First-principles data

We ran r2SCAN+rVV10 on ordered CoGa0.8Al0.2 (P4/mmm) and found that its calculated band gap is 0.00 eV.
When barium phosphide (BaP) (P-62m) is calculated with HSE, the calculated band gap is 1.28 eV.
We ran HSE on a sheet of InSbS4 (P2/m) (1 layer) and found that its calculated band gap is 1.35 eV.
We ran HSE on a random alloy of Cd0.5Zn0.5S (P63mc) and found that its calculated band gap is 2.69 eV.
When Ni3MnCr2(PO4)6 (R3) is calculated with HSE, the calculated band gap is 0.25 eV.
We ran HSE06+D3 on SbAsSe3 (Pnma) and found that its calculated band gap is 0.86 eV.
We ran r2SCAN+SOC on a (110) slab of intermetallic MgAgBi (F-43m) (film thickness 21.1 Å) and found that its calculated band gap is 0.00 eV.
We ran HSE on TiSi2O6 (Pbca) and found that its calculated band gap is 5.97 eV.
We ran MVS on YSc2AlInN5 (Cm) and found that its calculated band gap is 1.48 eV.
We ran HSE on Fe2Ni3Rh4 (C2/m) and found that its calculated band gap is 0.00 eV.
In the lab, unstrained InSe (P-6m2) shows a band gap of 1.31 eV (4 K, near-band-edge photoluminescence peak). We ran rVV10 on epsilon-InSe (P-6m2) (+1.5% uniaxial deformation along [11-20], cell otherwise fixed) and found that its calculated band gap is 0.00 eV.
We ran HSE on thallium beryllium tin selenide (Tl2BeSnSe4) (I-4) and found that its calculated band gap is 1.98 eV.
When intermetallic Co4Nb3V (I4/mmm) is calculated with r²SCAN, the calculated band gap is 0.00 eV.
When BaCo8P4 (I4/m) is calculated with r²SCAN, the calculated band gap is 0.00 eV.
Experimentally, MgO (Fm-3m) has a band gap of 7.8 eV. We ran GW (G0W0 from r2SCAN) on MgO (F-43m) and found that its calculated band gap is 6.12 eV.
When CsFePO4·6H2O (Imm2) is calculated with HSE, the calculated band gap is 3.72 eV.
In experiments on unstrained MoP2 (orthorhombic Cmc21), the band gap is 0 eV (metallic, no gap). When molybdenum phosphide (MoP2) (Cmc2_1) (+1.6% biaxial strain parallel to (001)) is calculated with HSE, the calculated band gap is 0.00 eV.
We ran r²SCAN on nickel carbide (Ni3C) (Pnma) and found that its calculated band gap is 0.00 eV.
When a random alloy of Ga0.938Fe0.062As (F-43m) is calculated with HSE, the calculated band gap is 1.18 eV.
We ran r²SCAN on zirconium molybdenum cobalt silicide (Zr3Mo2Co2Si2) (P2_1) and found that its calculated band gap is 0.00 eV.
We ran HSE on strontium germanide (Sr2Ge) (Fm-3m) and found that its calculated band gap is 0.76 eV.
We ran PBEsol+DMFT on intermetallic Ta2CrCo (I4/mmm) and found that its calculated band gap is 0.00 eV.
We ran HSE on SrZrSi2O7 (C2) (+1% biaxial strain parallel to (001)) and found that its calculated band gap is 6.43 eV.
We ran HSEsol on barium hydride (BaH2) (Pnma) and found that its calculated band gap is 3.59 eV.